With r2SCAN+rVV10, we obtain for Ba2SrBi2 [P-3m1] an energy above hull of 49 meV/atom, a cohesive energy of 3.41 eV/atom, a density of 5.86 g/cm³ and a formation energy with spin-orbit coupling of -1.094 eV/atom.
Measurements on unstrained AuAl2 (Fm-3m) find a volume of 18.00 Å³/atom (diffraction). Calculations on purple plague (AuAl2) (+1% equibiaxial strain in (111)) with BEEF-vdW yield a volume of 18.9 Å³/atom.
Calculations on Ba2LaAgHf4O12 [Pm] with HSE yield a calculated least direct gap of 5.11 eV.
Calculations on K2TaH7 [C2/c] with r2SCAN with spin–orbit coupling yield a valence spin splitting of 0.00 meV, a valence spin splitting coefficient α of 0.00 eV Å, a conduction spin splitting of 0.00 meV and a conduction spin splitting coefficient α of 0.00 eV Å.
Calculations on holes in BaNb2O6 [Pmma] with r2SCAN with spin–orbit coupling yield a Seebeck coefficient at 900 K (doping 1e+18 per cm³) of 829 μV/K, a Seebeck coefficient at 900 K (doping 1e+19 per cm³) of 630 μV/K, a Seebeck coefficient at 900 K (doping 1e+20 per cm³) of 432 μV/K and a Seebeck coefficient at 900 K (doping 1e+21 per cm³) of 234 μV/K.
Calculations on the Al0.375In0.625P/Ga0.5In0.5P interface, (001) orientation, at the in-plane lattice constant of GaAs with HSE06 with spin–orbit coupling yield an electron barrier from the first layer into the second of -0.115 eV, a hole barrier from the first layer into the second of -0.130 eV, a calculated first layer's gap of 2.185 eV and a calculated second layer's gap of 1.940 eV.
Calculations on Zn2InCr3S8 [R-3m] with r²SCAN yield a field gradient Vzz (Zn) of 0.086 ×10²¹ V/m², a field gradient's asymmetry (Zn) of 0.00, a quadrupole coupling size (Zn) of 0.253 MHz, a highest NQR line (Zn) of 0.076 MHz, a field gradient Vzz (In) of -1.61 ×10²¹ V/m² and a field gradient's asymmetry (In) of 0.00.
With HSE, we obtain for Ca2Cu3Mn3Tc8O24 [Pm-3] a volume of 10.8 Å³/atom.
With r²SCAN, we obtain for Sc3Nb [I4/mmm] an interband ε2 (3 eV) of 11 and an interband ε2 (5 eV) of 5.4.
With GLLB-SC, we obtain for PbCd2STe2 [Imm2] (+1.5% biaxial strain in the (001) plane) a calculated smallest direct gap of 2.128 eV.
Calculations on Fe2RhO6 [P42/mnm] with r2SCAN+U yield a nearest neighbours (Rh–O) of 1.90 Å and a nearest neighbours (Fe–O) of 1.93 Å.
Calculations on HgZn5S4Te2 [Cm] with HSE yield a lattice constant a of 15.05 Å, a lattice constant b of 4.070 Å, a lattice constant c of 9.675 Å, a density of 5.305 g/cm³, a mean distance to the nearest neighbour of 2.425 Å and a β of the conventional cell of 105.8 °.
With r²SCAN, we obtain for SrCuAuSn2 [I-4m2] a wavelength (dip in reflectance) of 700 nm and a reflectance (dip in reflectance) of 38 %.
Calculations on Cs6Rb2HfSnO8 [P1] with r²SCAN yield a density of 5.08 g/cm³, an energy above competing phases of 29 meV/atom and a cohesive energy of 4.01 eV/atom.
With SevenNet-0+D3(BJ) (machine-learned potential), we obtain for a sheet of ReTe2 [P-1] (2 layers) a cleavage energy of 0.62 J/m2.
With r2SCAN+rVV10, we obtain for RbGeICl2 [Cm] a magnetic moment of 0.00 μB/atom.
Calculations on p-type transport in Cu2CdGeSe2S2 [C2] with HSE06 with spin–orbit coupling yield a Seebeck coefficient at 600 K (doping 1e+18 per cm³) of 627 μV/K, a Seebeck coefficient at 600 K (doping 1e+19 per cm³) of 430 μV/K, a Seebeck coefficient at 600 K (doping 1e+20 per cm³) of 249 μV/K and a Seebeck coefficient at 600 K (doping 1e+21 per cm³) of 112 μV/K.
With rMS-RPBEl, we obtain for a sheet of TaWS3Se [Cm] (1 layer) a density of states within about 0.2 eV of the Fermi level of 0.463 states/eV per atom.
With r²SCAN, we obtain for a neutral Ir vacancy in Mg3IrO6 [R-3] (site 3a at 0 0 0, Ir-rich) a change of net moment of 1 μB.
Calculations on Ba3Al2Sn3 [Cmcm] with r²SCAN yield a states at Fermi level with spin-orbit coupling of 0.26 per eV per atom.
Calculations on ZnSc2O4 spinel with HSE yield a lattice thermal conductivity along a at 300 K by the Boltzmann equation in HSE06 of 15.17 W/(m K), a lattice thermal conductivity along b at 300 K by the Boltzmann equation in HSE06 of 15.17 W/(m K), a lattice thermal conductivity along c at 300 K by the Boltzmann equation in HSE06 of 15.17 W/(m K), a free path beyond which half of the heat is carried at 300 K by the Boltzmann equation in HSE06 of 82.6 nm, a mean lattice thermal conductivity with one isotope of each element at 300 K by the Boltzmann equation in HSE06 of 15.33 W/(m K) and a share of the heat-carrying phonons' scattering that is by four-phonon collisions at 300 K by the Boltzmann equation in HSE06 of 5.3 %.
With r²SCAN, we obtain for NaAgV2O4F4 [P2/c] a hole mass (along c) of 9.9 m_e and a hole mass (along b) of 37 m_e.
With r2SCAN+rVV10, we obtain for BiAlBr6 [P-1] a highest phonon frequency of 442 cm-1, a highest longitudinal phonon frequency at gamma of 442 cm-1, a mean phonon frequency of 128 cm-1, a Debye temperature of the mean phonon frequency of 246 K, a widest phonon gap of 151 cm-1 and a zero point energy of 23.9 meV/atom.
Calculations on ordered La2Gd2Cu2Zr0.5Ti0.5O10 [P-1] with HSE06, on the structure from r2SCAN+U yield an electronic permittivity of 4.74.
With r²SCAN, we obtain for AgMnTeO6 [P-31c] a site moments (Ag) of -0.46 μB, a site moments (Mn) of 2.45 μB and a site moments (O) of -0.06 μB.
Calculations on W2NbS5Te [P3m1] with r2SCAN+D3(BJ) yield a volume of 19.5 Å³/atom.
Calculations on hexagonal PdTe with N12 yield a lowest optical phonon at the zone centre (negative if imaginary) of 78.42 cm⁻¹.
Calculations on Cu3(AsO4)2 [P-1] with r²SCAN yield a bulk modulus of 68 GPa.
Calculations on YFeO3 (110) (Pnma) on top of SiO2 (10-10) (P3221) with r2SCAN+rVV10 yield a shortest distance across of 1.64 Å.
When unstrained ScCuSi (TiNiSi type, Pnma) is measured, the density is 4.81 g/cm³ (X-ray density, X-ray diffraction). Calculations on ScCuSi [P63/mmc] (-0.8% equibiaxial strain in (0001)) with r²SCAN yield a lattice constant a of 4.005 Å, a lattice constant c of 6.823 Å, a density of 4.786 g/cm³, a mean distance to the nearest neighbour of 2.499 Å, a shortest distance from Sc to its first shell of neighbours of 2.873 Å and a longest distance from Sc to its first shell of neighbours of 2.873 Å.
With HSE, we obtain for a vacant copper site in BaCuSF [P4/nmm] a transition level above valence band (0/-1) of 0.12 eV and a transition level below conduction band (0/-1) of 2.64 eV.
Calculations on Ca2SnBi2 [P63/mmc] with r2SCAN+rVV10 yield an interband ε2 (0.5 eV) of 27, an interband ε2 (0.75 eV) of 28, an interband ε2 (1 eV) of 31, an interband ε2 (1.25 eV) of 24, an interband ε2 (1.5 eV) of 25 and an interband ε2 (2 eV) of 15.